{"compound": "Ti2Pt3Ag", "space_group": "Pmmm", "method": "DFT (r2SCAN)", "remark": "the magnetic order is undecided", "magnetic moment per atom [Bohr magnetons per atom]": 0.1}
{"compound": "Ti2V2Zn", "space_group": "I4/mmm", "method": "DFT (r2SCAN)", "modulus of rigidity (G) [GPa]": 49.5, "E-modulus [GPa]": 129, "Poisson's coefficient ν": 0.30, "ρ [g cm⁻³]": 5.78, "bulk modulus (K) [GPa]": 110, "universal anisotropy factor AU": 0.29}
{"compound": "tetragonal Ni12ZnSn3", "space_group": "#123", "method": "DFT (r2SCAN)", "Ni 3d orbital occupancy per atom": 8.9, "EF-referenced center of mass of the occupied Ni 3d partial DOS [eV]": -1.79, "Zn 3d orbital occupancy per atom": 10, "EF-referenced center of mass of the occupied Zn 3d partial DOS [eV]": -7.18, "Sn 5s orbital occupancy per atom": 1.5, "EF-referenced center of mass of the occupied Sn 5s partial DOS [eV]": -8.53}
{"compound": "monoclinic C8H5F3O2", "space_group": "#14", "method": "r2SCAN+rVV10", "F 2p orbital occupancy per atom": 5.3, "VBM-referenced center of mass of the occupied F 2p partial DOS [eV]": -5.34}
{"compound": "orthorhombic V5Mn6Ge", "space_group": "#65", "method": "DFT (r2SCAN)", "plasma frequency ωp [eV]": 3.09, "rms band velocity at the Fermi level [×10⁵ m/s]": 3.57, "interconnect figure of merit ρλ [×10⁻¹⁶ Ω m²]": 20.4, "lowest plasma frequency ωp [eV]": 3.00, "maximum plasma frequency [eV]": 3.25, "resistivity–mean free path product along the best axis [×10⁻¹⁶ Ω m²]": 18.2}
{"compound": "orthorhombic TaV5Mn6", "space_group": "#65", "method": "r2SCAN + spin-orbit coupling", "μ_orb of Ta (spins ∥ c) [Bohr magnetons]": -0.048, "μ_orb of Ta (spins ∥ b) [Bohr magnetons]": -0.050}
{"compound": "monoclinic Sc4SbSe2S", "space_group": "#10", "method": "DFT (r2SCAN)", "avg. Im ε_inter for λ from 800 to 2500 nm": 15}
{"compound": "tetragonal MgMn2F6", "space_group": "#136", "system": "at 300 K", "method": "r2SCAN+U", "median phonon MFP for thermal transport [nm]": 19, "median vg of heat-carrying phonons [km/s]": 3.0, "median lifetime of heat-carrying phonons [ps]": 5.7}
{"compound": "cubic HfRhIrIn", "space_group": "#216", "method": "DFT (r2SCAN)", "magnitude of the Rh spin magnetic moment with spin-orbit coupling [Bohr magnetons]": 0.27, "magnitude of the Ir spin magnetic moment with spin-orbit coupling [Bohr magnetons]": 0.15, "net μ_spin (SOC) [μB per formula unit]": 0.44}
{"compound": "orthorhombic KCa2Cd2Sb3", "space_group": "#62", "method": "r2SCAN+rVV10", "ΔE_hull [meV per atom]": 0.0, "cohesive energy per atom [eV atom⁻¹]": 2.85, "ρ [g cm⁻³]": 5.05, "spin-orbit-corrected formation energy per atom [eV atom⁻¹]": -0.803}
{"compound": "orthorhombic Y3GaO6", "space_group": "#36", "system": "interstitial copper (Cu_i)", "method": "the study of a defect (r2SCAN, against HSE06's band edges)", "formation energy of the defect with the Fermi level at mid-gap, under growth conditions that favour it [eV]": 2.68, "Cu_i formation energy (EF at midgap, elemental Cu reference) [eV]": 2.68}
{"compound": "TiAs2O7", "space_group": "P21/c", "method": "DFT (r2SCAN)", "ΔE_hull [meV per atom]": 0.0, "cohesive energy per atom [eV atom⁻¹]": 4.93, "ρ [g cm⁻³]": 3.75}
{"compound": "orthorhombic SiCl2F3I", "space_group": "#64", "method": "N12", "CBM effective mass [mₑ]": 1.91}
{"compound": "cubic Sr2ZrTiO6", "space_group": "#225", "method": "DFT (r2SCAN)", "position of the highest-frequency peak in the oxygen NQR spectrum [MHz]": 0.057}
{"compound": "rhombohedral HfNbC2(01-18) slab", "space_group": "#160", "method": "DFT (r2SCAN)", "E_surf [J m⁻²]": 2.5}
{"compound": "B2PAs", "space_group": "I-42d", "system": "-4.5% uniaxial strain along [110]", "method": "r2SCAN+D3(BJ)", "remark": "without LO-TO splitting", "highest optical phonon frequency at Γ [cm-1]": 838}
{"compound": "Rb2CaThO4", "space_group": "P2/m", "method": "DFT (r2SCAN)", "atomic volume [Å3/atom]": 18}
{"compound": "tetragonal Y3Co2Pt", "space_group": "#123", "method": "DFT (r2SCAN)", "nearest-neighbour Y–Co distance [Å]": 2.93, "nearest-neighbour Y–Pt distance [Å]": 2.99}
{"compound": "triclinic As2Te3O11", "space_group": "#2", "method": "r2SCAN+rVV10", "vibrational Helmholtz free energy at 50 K [meV per atom]": 70, "vibrational Helmholtz free energy at 100 K [meV per atom]": 68, "vibrational Helmholtz free energy at 200 K [meV per atom]": 57, "vibrational Helmholtz free energy at 298 K [meV per atom]": 39, "vibrational Helmholtz free energy at 600 K [meV per atom]": -50, "vibrational Helmholtz free energy at 1000 K [meV per atom]": -223}
{"compound": "Y2MgMnC", "space_group": "P4/mmm", "method": "DFT (r2SCAN)", "Fermi-level density of states [per eV per atom]": 0.43}
{"compound": "monoclinic SrNiRuO6", "space_group": "#5", "method": "r2SCAN+U", "ΔE_hull [meV per atom]": 74, "ρ [g cm⁻³]": 4.90}
{"compound": "rock salt sodium chloride", "space_group": "#225", "experiment": "C44 = 12.68 GPa (300 K), C66 = 12.8 GPa (single crystal)", "method": "rVV10", "C33 [GPa]": 62.1, "C44 [GPa]": 12.6, "C66 [GPa]": 12.6}
{"compound": "rhombohedral Ce5Fe2B6", "space_group": "#166", "method": "DFT (r2SCAN)", "ρ [g cm⁻³]": 7.20}
{"compound": "orthorhombic Pt2HfSn", "space_group": "#63", "method": "DFT (r2SCAN)", "Pt 5d orbital occupancy per atom": 9.0, "EF-referenced center of mass of the occupied Pt 5d partial DOS [eV]": -3.93, "Hf 5d orbital occupancy per atom": 2.9, "EF-referenced center of mass of the occupied Hf 5d partial DOS [eV]": -3.56, "Sn 5s orbital occupancy per atom": 1.5, "EF-referenced center of mass of the occupied Sn 5s partial DOS [eV]": -7.79}
{"compound": "tetragonal BeAg2SnTe4", "space_group": "#82", "method": "HISS+SOC", "harmonic mean of the directional hole effective masses [mₑ]": 0.231}
{"compound": "orthorhombic Y6Co2Zn", "space_group": "#71", "method": "DFT (r2SCAN)", "Y 4d orbital occupancy per atom": 2.2, "EF-referenced center of mass of the occupied Y 4d partial DOS [eV]": -1.36, "Co 3d orbital occupancy per atom": 7.9, "EF-referenced center of mass of the occupied Co 3d partial DOS [eV]": -1.93, "Zn 3d orbital occupancy per atom": 9.9, "EF-referenced center of mass of the occupied Zn 3d partial DOS [eV]": -6.86}
{"compound": "monoclinic C5H6N4O3", "space_group": "#14", "method": "hybrid DFT (HSE06)", "calculated band-gap energy [eV]": 3.0}
{"compound": "Zn6VO4(PO4)3", "space_group": "P1", "system": "electrons", "method": "r2SCAN + spin-orbit coupling", "remark": "The electrons are so heavy that they may hop rather than move in bands, which the calculation assumes", "thermoelectric power at 600 K and a carrier density of 1e+18 cm⁻³ [μV/K]": -762, "thermoelectric power at 600 K and a carrier density of 1e+19 cm⁻³ [μV/K]": -564, "thermoelectric power at 600 K and a carrier density of 1e+20 cm⁻³ [μV/K]": -365, "thermoelectric power at 600 K and a carrier density of 1e+21 cm⁻³ [μV/K]": -160}
{"compound": "tetragonal Ca2MgRh5B2", "space_group": "#127", "method": "DFT (r2SCAN)", "hyperbolic bandwidth [eV]": 0.00, "avg. Im ε_inter for λ from 800 to 2500 nm": 32}
{"compound": "GaAlO3", "space_group": "Pna21", "method": "DFT (r2SCAN)", "RMS atomic displacement (O, a axis, 298 K) [Å]": 0.066, "b-axis RMS displacement of O at 298 K [Å]": 0.071, "√⟨u_c²⟩ of O at 298 K [Å]": 0.072}
{"compound": "tetragonal HfTi2V2N5(110) slab", "space_group": "#139", "system": "4.2 Å film", "method": "r2SCAN+SOC", "remark": "doubtful: it includes the strain energy of another functional's geometry", "E_surf [J m⁻²]": 1.3}
{"compound": "double-layer Co2SbTe2", "method": "r2SCAN+rVV10", "normal stiffness [GPa/nm]": 94.7, "shear stiffness [GPa/nm]": 39.6, "interlayer gap measured between outermost atom centers [Å]": 2.90}